Computed values

| Crystal | Space group | System | observed | Functional | Volume [Å³ per atom] |
|---|---|---|---|---|---|
| hcp Sc | P63/mmc | - | volume 25.00 Å³/atom (diffraction) | PBEsol | 23.7 |
| Li₄MgTiAl₂ | R3̄m | - | - | r2SCAN | 16.3 |
| Cs₂CrO₄ | Cmcm | - | Cs2CrO4 (Pnma): volume 20.71 Å³/atom (diffraction) | r2SCAN | 22.9 |
| HfMnAs₂ | Pnnm | - | - | r2SCAN | 19.6 |
| AlB2-type NbB₂ | P6/mmm | -1% axial strain in the [0001] direction | - | WC | 9.1 |
| MgAg2Sn | Fm-3m | - | - | r2SCAN | 19.5 |
| Lu(BF4)F2 | P-4m2 | - | - | r2SCAN | 14.3 |
| CaAgAl₂ | R3̄m | - | - | PBEsol | 19.8 |
| face-centered cubic La | - | +2% (001) biaxial strain | unstrained La (Fm-3m): volume 37.03 Å³/atom (diffraction) | PBE | 37.6 |
| zincblende AlP | F4̄3m | -1.5% (001) biaxial strain | - | SCAN | 20.1 |
| BN | Fm3̄m | - | BN (F-43m): volume 5.91 Å³/atom (diffraction) | r2SCAN+D3(BJ) | 5.3 |
| PCl3 | R-3 | - | - | r2SCAN+D4 | 30.1 |
| TlYSnCl6 | P3 | - | - | r2SCAN+rVV10 | 24.6 |
| CrCl2 | I4/mcm | - | CrCl2 (Pnnm): volume 22.88 Å³/atom (diffraction) | r2SCAN+U+rVV10 | 23.5 |
| Co₂TeO₆ | P2₁2₁2 | treated as non-magnetic | - | r2SCAN+U | 9.6 |
| Ta2CAs | P63/mmc | - | - | PBEsol | 13.9 |